- TlSc(SO4)2 in P-3m1: hybrid DFT (HSE06) calculated minimum vertical gap between the valence and conduction bands 6.19 eV, calculated Eg^SOC 6.12 eV, calculated smallest same-k valence-to-conduction gap with SOC 6.14 eV
- MgZn3O4 in I4/mmm: hybrid DFT (HSE06) calculated minimum vertical gap between the valence and conduction bands 4.36 eV; vs measured: MgZn3O4 (alloy, P63mc): band gap 3.83 eV (film, optical absorption)
- iron(III) tantalate in Cmmm: hybrid DFT (HSE06) calculated minimum vertical gap between the valence and conduction bands 3.36 eV, calculated Eg^SOC 3.30 eV
- Ac2O6TiV in P21/c: hybrid DFT (HSE06) calculated minimum vertical gap between the valence and conduction bands 1.57 eV, calculated Eg^SOC 1.57 eV
- BiKMgS3 in P21/m: hybrid DFT (HSE06) calculated minimum vertical gap between the valence and conduction bands 2.97 eV, calculated Eg^SOC 2.14 eV, calculated smallest same-k valence-to-conduction gap with SOC 2.31 eV
- K3NaAg2P2 in Pm: hybrid DFT (HSE06) calculated minimum vertical gap between the valence and conduction bands 1.89 eV, calculated Eg^SOC 1.62 eV
- CsF6Ir in R-3: hybrid DFT (HSE06) calculated minimum vertical gap between the valence and conduction bands 2.02 eV
- half-Heusler PtSbSc in F-43m: DFT (r2SCAN) calculated minimum vertical gap between the valence and conduction bands 1.07 eV
- CuInPoSe in I212121: hybrid DFT (HSE06) calculated minimum vertical gap between the valence and conduction bands 0.14 eV, calculated Eg^SOC 0.00 eV
- dolomite-type barium titanium borate in R-3: hybrid DFT (HSE06) calculated minimum vertical gap between the valence and conduction bands 4.24 eV, calculated Eg^SOC 4.24 eV
- Ga3AlSb4 in P-43m: hybrid DFT (HSE06) calculated minimum vertical gap between the valence and conduction bands 1.10 eV, calculated Eg^SOC 0.82 eV, calculated smallest same-k valence-to-conduction gap with SOC 0.86 eV
- CdEr2S4 spinel, r2SCAN-optimized structure: G0W0 from HSE06 (remark: 4f levels left out) calculated minimum vertical gap between the valence and conduction bands 2.96 eV; vs measured: optical gap 1.8 eV (spinel, approximate, optical absorption)
- B3C3LiMg in R-3c: hybrid DFT (HSE06) calculated minimum vertical gap between the valence and conduction bands 0.34 eV
- SrFeCmO4 in I4mm: hybrid DFT (HSE06) calculated minimum vertical gap between the valence and conduction bands 3.69 eV, calculated Eg^SOC 3.59 eV
- Cu3Se3TaTe in R3m: hybrid DFT (HSE06) calculated minimum vertical gap between the valence and conduction bands 2.78 eV, calculated Eg^SOC 2.07 eV, calculated smallest same-k valence-to-conduction gap with SOC 2.76 eV
- C12H26Cl2N2O2 in P-1: hybrid DFT (HSE06) calculated minimum vertical gap between the valence and conduction bands 7.09 eV, calculated Eg^SOC 7.08 eV
- Cu2In2MgS5 in Cm: hybrid DFT (HSE06) calculated minimum vertical gap between the valence and conduction bands 1.26 eV, calculated Eg^SOC 1.25 eV
- InSiTe3 in P-31m: GW (G0W0 from r2SCAN) calculated minimum vertical gap between the valence and conduction bands 1.34 eV, Z factor at the valence band edge 0.76, Z(CBM) 0.78, calculated Eg^SOC 0.95 eV, calculated smallest same-k valence-to-conduction gap with SOC 1.32 eV
- Cr3Li3O8Ti in R-3m: hybrid DFT (HSE06) calculated minimum vertical gap between the valence and conduction bands 4.16 eV
- Hg2Se4Sn in P212121: hybrid DFT (HSE06) calculated minimum vertical gap between the valence and conduction bands 0.93 eV
- O9Sb3Y in P21/m: hybrid DFT (HSE06) calculated minimum vertical gap between the valence and conduction bands 3.40 eV, calculated Eg^SOC 3.38 eV, calculated smallest same-k valence-to-conduction gap with SOC 3.41 eV
- Cu2O2PrS2Y in P4mm: DFT (r2SCAN) (remark: 4f levels left out) calculated minimum vertical gap between the valence and conduction bands 1.95 eV
- CoScTe in F-43m: hybrid DFT (HSE06) calculated minimum vertical gap between the valence and conduction bands 1.71 eV, calculated Eg^SOC 1.25 eV, calculated smallest same-k valence-to-conduction gap with SOC 1.58 eV
- Bi2FeGaO6 in R3: hybrid DFT (HSE06) calculated minimum vertical gap between the valence and conduction bands 3.49 eV